First-principles data

Heusler SnRu₂Ti (space group #225)
functional: HSEsol
minimum optical phonon frequency ω_min at the Γ point (imaginary modes negative): 224.6 cm^-1

Mg4ThTi5O16 (space group Cm), (11-2) surface
functional: r2SCAN
surface energy σ: 0.8 J/m2

Mn₇Cr₂Nb₃ (space group #166)
functional: r2SCAN
calculated electronic band gap: 0.0 eV

InLaMgSr, slab model of the (110) surface, with a thickness of about 14 Å
functional: PBEsol
vacuum work function: 3.2 eV

C15 Cr₂Ti, uniaxially strained by +1% along [111]
functional: r2SCAN
volume per atom: 13 Å³ per atom
experimental value: unstrained Cr2Ti (P63/mmc): volume = 14.05 Å³/atom (diffraction)

WC(101̄0) on PbSe(100)
functional: r2SCAN+rVV10
remark: this method failed a lab check: work of separation
work per unit area to separate the interface into two free surfaces: 1.06 J/m2

YIn₃ deposited on β-Ga₂O₃(001)
functional: r2SCAN with HSE06 band edges
remark: this method failed its lab check
n-type SBH: -0.12 eV
p-type SBH: 4.31 eV

Zn₄Rh₃Ru₃Cr₂ (space group #47)
functional: PBEsol
density of states within about 0.4 eV of the Fermi energy: 0.921 states/eV per atom
spin polarization near the Fermi level: 18.70 %
maximum local spin moment: 1.283 μB

C₉H₈N₂ (space group #7)
functional: r2SCAN+rVV10
m_e*: 8.40 mₑ

Ba8SrB6N12 (space group Pm-3m), holes
functional: HSE06 + SOC
S at carrier concentration 1e+18 cm⁻³ and T = 300 K: 614 μV/K
S at carrier concentration 1e+19 cm⁻³ and T = 300 K: 417 μV/K
S at carrier concentration 1e+20 cm⁻³ and T = 300 K: 234 μV/K
S at carrier concentration 1e+21 cm⁻³ and T = 300 K: 102 μV/K

cubic TiPbO₃ (space group #221)
functional: MN15-L
remark: doubtful
m_e*: 0.71 mₑ

PH₄Br (space group #129), +3% [100]/[001] shear strain
functional: HSE06+D3
calculated E_g (direct): 5.455 eV
E(ε) − E(0): 0.409 meV per atom
τ_shear: 0.327 GPa

IrMg₃Sr (space group #221)
functional: r2SCAN
V_zz(Sr): 0.00 ×10²¹ V/m²
V_zz(Mg): -3.86 ×10²¹ V/m²
asymmetry parameter of the electric field gradient at Mg: 0.00
modulus of the magnesium nuclear quadrupole coupling e²Qq/h: 18.6 MHz
highest Mg NQR frequency: 5.58 MHz
V_zz(Ir): 0.00 ×10²¹ V/m²

Ga₂Zn₉Sc₃ (space group #71)
functional: r2SCAN
4p orbital population per Ga atom (occupied states): 3.4
occupied Ga 4p band centre relative to E_F: -3.35 eV

La3Co2Ga3 (space group C2/m)
functional: r2SCAN
absorption cross section per unit volume of a small sphere in water from 400 to 700 nm: 14 μm²/μm³
absorption cross section per unit volume of a small sphere in water from 700 to 1350 nm: 5.0 μm²/μm³

Rb₂CsF₃ (space group #71)
functional: HSE06
calculated electronic band gap: 7.3 eV

Lu₃Se₂S (space group #71)
functional: MS1
density of states within about 0.2 eV of the Fermi energy: 0.431 states/eV per atom

WSeS on HfSSe
functional: r2SCAN+rVV10 with HSE06 band edges
conduction-band offset (WSeS minus HfSSe): 0.784 eV

Cs3(P2O2F10)(PF6) (space group P-1), (110) surface
functional: r2SCAN
surface energy σ: 0.1 J/m2

Cu₃Sr₆P₅ (space group #105)
functional: r2SCAN+rVV10 shifted to the HSE06 gap
static index of refraction (electronic only): 2.64
electronic part of the relative permittivity (ε_el): 6.95
refractive index at a wavelength of 589 nm: 3.49
optical anisotropy Δn in the long-wavelength limit: 0.049
birefringence Δn at 589 nm: 0.242
direct-transition absorption onset at α = 1 × 10⁴ cm⁻¹: 1.96 eV

C2/m Al2O3(100) on P63/mmc CuAlO2(10-10)
functional: r2SCAN+rVV10
work per unit area to separate the interface into two free surfaces: 0.825 J/m2
shortest film–substrate distance: 1.87 angstrom
interfacial dipole: 0.0239 eV

Mg14ZnAl (space group Amm2)
functional: r2SCAN
Zn 3d PDOS at E_F (states/eV/Zn atom): 0.006
Al 3p PDOS at E_F (states/eV/Al atom): 0.51

ZnAgHf (space group #129)
functional: PET-MAD-S 1.6 (machine-learned potential)
c44: 63.53 GPa
Poisson's ratio ν_H in the Hill approximation: 0.345
polycrystalline longitudinal elastic wave velocity v_l: 3.533 km s⁻¹
transverse sound velocity v_t of the polycrystalline aggregate: 1.720 km s⁻¹
Θ_D (elastic): 220.5 K

ThIr₅(0001) on a Li₃Sb(111) substrate
functional: r2SCAN+rVV10 with HSE06 band edges
remark: this method failed a lab check: a barrier's change between two metals on one substrate
n-type SBH: 0.723 eV
p-type SBH: 0.305 eV